Computed values

Calculations on intermetallic LaY₃Cu₄ [P4/mmm, #123] with r2SCAN meta-GGA yield an E above hull of 41 meV per atom, a crystal binding energy relative to isolated atoms of 4.17 eV per atom, a N(E_F) of 0.59 per eV per atom, a bare linear specific-heat coefficient γ_b of 11.20 mJ/(mol K²) and a crystallographic density D_x of 6.33 g/cm3. With r2SCAN meta-GGA, we obtain for intermetallic SrFe₂Ga₃ [Cmcm, #63] an E above hull of 104 meV per atom, a crystal binding energy relative to isolated atoms of 3.54 eV per atom, a N(E_F) of 0.49 per eV per atom, a bare linear specific-heat coefficient γ_b of 6.90 mJ/(mol K²) and a crystallographic density D_x of 6.22 g/cm3. With r2SCAN meta-GGA, we obtain for the tungsten oxide WO₃ [P2₁2₁2₁, #19] a vibrational entropy S_vib at T = 50 K of 4.8 J/(mol K), a vibrational entropy S_vib at T = 100 K of 18.4 J/(mol K), a vibrational entropy S_vib at T = 200 K of 48.8 J/(mol K), a vibrational entropy S_vib at T = 298 K of 75.2 J/(mol K), a vibrational entropy S_vib at T = 600 K of 132.4 J/(mol K) and a vibrational entropy S_vib at T = 1000 K of 180.4 J/(mol K). Experiment gives WO3 (P21/c) a standard entropy of 75.92 J/(mol K) (298.15 K, evaluated compilation). With PBEsol+DMFT, we obtain for VMoWSi3C6 [P3m1] (1 + 1 superlattice) an electronic specific-heat coefficient γ of 12.80 mJ/(mol K²).